## ordered Sc0.5In0.5N [P4/mmm, no. 123]
WC results
remark: doubtful
hole effective mass (harmonic mean over directions): 0.521 mₑ

## CaZn2P2 [P-3m1, no. 164]
DFT-PBEsol results
effective mass of electrons: 0.32 mₑ

## Hg3ScOF7 [P3m1, no. 156]
the Bethe-Salpeter equation (on r²SCAN's bands) results
Bethe-Salpeter binding energy Eb of the first singlet exciton: 0.773 eV
energy of the first bright exciton relative to the lowest singlet exciton: 0.000 meV
total oscillator strength of the lowest bright exciton: 0.62 per nm³
oscillator strength of the first bright exciton along its strongest polarization direction: 0.9 per nm³
exciton singlet–triplet splitting: 319.9 meV

## rock-salt titanium monocarbide
RPBE results
average volume per atom: 10.4 Å^3/atom
observed: volume = 10.13 Å³/atom (diffraction)

## CsOH [P4mm]
r²SCAN+rVV10 results
mass density: 4.59 g/cm^3
energy relative to competing phases: 49 meV atom⁻¹
cohesive energy per atom: 3.41 eV/atom

## Au2HgAs2 [Cmcm, no. 63]
r²SCAN+rVV10 results
net magnetization: 0.00 μB per atom

## TiNb2C [P6_3/mmc, no. 194]
DFT-PBEsol results
average volume per atom: 14.7 Å^3/atom

## Cu3ZnV8O16 [C2, no. 5]
DFT-r2SCAN results
max. atomic spin moment ms: 1.710 Bohr magnetons

## CaCl2 [P-3m1]
r²SCAN+rVV10 results
incompressibility: 18 GPa

## diplatinum silicide (Pt2Si) [I4/mmm, no. 139]
PET-MAD-S 1.6 (machine-learned potential) results
remark: doubtful
average volume per atom: 15.4 Å^3/atom
observed: volume = 15.49 Å³/atom (diffraction)

## Li3Cd2Cl7 [P-1]
r²SCAN+rVV10 results
mass density: 3.24 g/cm^3
cohesive energy per atom: 3.14 eV/atom

## La2NF [R-3m]
DFT-PBEsol results
temperature coefficient of the phonon-limited resistivity at room temperature: 0.37 % per K

## LuPt [Fm-3m]
DFT-r2SCAN results
mass density: 13.87 g/cm^3
energy relative to competing phases: 209 meV atom⁻¹
cohesive energy per atom: 6.18 eV/atom
Fermi-level density of states: 0.69 per eV per atom

## boron subarsenide (B6As)
WC results
calculated band gap: 2.63 eV
observed: band gap = 3.47 eV (0 K, photoluminescence at 8-294 K)

## alpha-Ti [P63/mmc]
WC results
lowest Γ-point phonon frequency excluding acoustic modes (imaginary reported as negative): 119.5 1/cm

## Y2MgPt [Fm-3m, no. 225]
DFT-r2SCAN results
net magnetization: 0.00 μB per atom